formula & symmetry & method & result & lab value \\
\hline
orthorhombic Ba$_{7}$Ca$_{8}$SnO$_{16}$ & Pmn2$_{1}$, no. 31 & r²SCAN, harmonic & high-to-low edge ratio of the lowest-lying vibrational band gap at the r2SCAN level (1 if no gap opens) 1; zero-point energy E$_{ZP}$ from r2SCAN phonons 44.7 meV/atom; vibrational contribution to the entropy at 298 K using the r²SCAN functional 867 J/(mol K) & - \\
monoclinic Mg$_{2}$Rh$_{2}$In$_{3}$ & C2/m, no. 12 & r2SCAN & E above hull 44 meV/atom; cohesive energy (E$_{coh}$) 3.49 eV per atom; total DOS at the Fermi energy 0.36 per eV per atom; bare electronic specific heat coefficient γ 5.88 mJ/(mol K²); volumetric mass density 7.24 g cm⁻³ & - \\
monoclinic Ga$_{2}$O$_{3}$ & - & r²SCAN, harmonic & vibrational contribution to the entropy at 298 K using the r²SCAN functional 85.0 J/(mol K); r2SCAN maximum zone-center phonon frequency without the nonanalytic correction 761 cm⁻¹; wavenumber of the largest imaginary mode at the r²SCAN level (written as negative, 0 if absent) 0 cm⁻¹; minimum optical phonon frequency at q = 0 (r2SCAN, imaginary given as negative) 111 cm⁻¹; r²SCAN mean phonon frequency 393 cm⁻¹; zero-point energy E$_{ZP}$ from r2SCAN phonons 73.2 meV/atom & standard entropy = 20.31 cal/(mol K) (β, 298 K), highest zone-centre phonon = 766.7 cm⁻¹ (monoclinic beta, single crystal, 300 K, Raman scattering) \\
tetragonal Mg$_{3}$Pd$_{12}$In & P4/mmm, no. 123 & r2SCAN & E above hull 17 meV/atom; cohesive energy (E$_{coh}$) 4.01 eV per atom; total DOS at the Fermi energy 0.85 per eV per atom; bare electronic specific heat coefficient γ 32.0 mJ/(mol K²); volumetric mass density 9.88 g cm⁻³ & - \\